Computed values

According to HSE06 hybrid DFT, triclinic OSe₃Te [P1] (+3% biaxial strain in the (001) plane, other dimensions held) has a calculated smallest direct gap of 1.946 eV.

According to HSE06 hybrid DFT, orthorhombic Ag₂BiSbSe₄ [Imma] has a calculated smallest direct gap of 1.455 eV.

At the HSE06 hybrid DFT level, rhombohedral MgS₆SeZn₆ [R3m] (at 1.5 GPa) shows a calculated smallest direct gap of 2.834 eV.

According to RS-DDH, rhombohedral N [R-3c] (remark: doubtful: the pseudopotential, basis or grid may have caused an error) has a calculated smallest direct gap of 13.99 eV. Experimentally, N2 (Pa-3) has an optical gap of 8.5 eV (film, 6 K, VUV absorption).

At the RS-DDH level, tetragonal Ba₂OP₂Sr₂ [I4/mmm] shows a calculated smallest direct gap of 1.406 eV.

According to HSE06 hybrid DFT, chalcopyrite AgGaTe₂ (-0.5% uniaxial strain along [110]) has a calculated smallest direct gap of 1.194 eV, a hole mass (harmonic mean over directions) of 0.212 m_e, an energy relative to the unstrained cell of 0.128 meV/atom and a uniaxial stress, positive in tension of -0.251 GPa. Experiment gives unstrained AgGaTe2 (chalcopyrite, I-42d) a band gap of 1.32 eV (300 K).

At the MVS level, the (100) surface of Ge2Si5 [C2/m] (15.7 Å film, hydrogen-capped) shows a calculated smallest direct gap of 1.278 eV.

At the HSE06 hybrid DFT level, BaLu2O4 [Fd-3m] shows a calculated smallest direct gap of 4.926 eV, a hole mass (harmonic mean over directions) of 1.261 m_e, a shear modulus (Hill average) of 37.64 GPa, a Young's modulus (Hill average) of 102.1 GPa, an elastic constant C11 of 148.1 GPa and an elastic constant C12 of 103.1 GPa.

At the sX-LDA level, RbBeP [P63/mmc] (on the lattice of KBeP) shows a calculated smallest direct gap of 1.447 eV.

According to DFT (PBEsol), triclinic Au₂BaHfSSe₃ [P1] (on the lattice of BaAg2HfSe3S) has a calculated smallest direct gap of 0.974 eV.

According to B1WC, orthorhombic HgMg₂SeTe₃Zn [Pmm2] has a calculated smallest direct gap of 1.803 eV.

At the HISS+SOC level, a two-dimensional structure of orthorhombic MoS₃SeW [Pmc2₁] (3 layers) shows a calculated smallest direct gap of 1.272 eV.

According to DFT-LDA, hexagonal BiBrTe [P6₃mc] has a calculated smallest direct gap of 0.894 eV. As measured, BiBrTe (P3m1) has a smallest direct gap of 0.59 eV (absorption edge).

At the HSE06 hybrid DFT level, monoclinic AgCl₂F₄FrSn [C2] (+1.6% biaxial strain in the (001) plane, other dimensions held) shows a calculated smallest direct gap of 4.393 eV.

According to HSE06 hybrid DFT, monoclinic BaO₃S [P2₁/m] (on the lattice of BaSeO3) has a calculated smallest direct gap of 5.931 eV.

According to r2SCAN meta-GGA, the (010) surface of KCN [Cc] (8.7 Å film) has a calculated smallest direct gap of 5.784 eV.

At the HSE06+D3(BJ) level, monoclinic C₁₄H₁₀N₂ [P2₁/c] shows a calculated smallest direct gap of 3.374 eV.

At the DFT-LDA level, tetragonal GeSi₃ [P-4m2] (+1.6% uniaxial strain along [100]) shows a calculated smallest direct gap of 0.299 eV.

According to DSH, rhombohedral GeO₈Rb₂Se₂ [R-3m] has a calculated smallest direct gap of 6.574 eV.

At the rVV10 level, C2H5NO2 [P21] (at 4 GPa) shows a calculated smallest direct gap of 4.945 eV.

At the HSEsol level, wurtzite SeZn (+2% uniaxial strain along [1-100]) shows a calculated smallest direct gap of 2.235 eV. Measurements on unstrained SeZn (wurtzite, P63mc) find a band gap of 2.83 eV.

At the revPBE0 level, triclinic AlO₄Ta [P1] shows a calculated smallest direct gap of 5.376 eV.

At the r2SCAN meta-GGA level, a trigonal AlIn₃Sb₄(11-20) slab [P3m1] (9.1 Å film) shows a calculated smallest direct gap of 1.515 eV.

According to HLE16, trigonal Ba₂PbTe₃ [P-3m1] has a calculated smallest direct gap of 2.489 eV.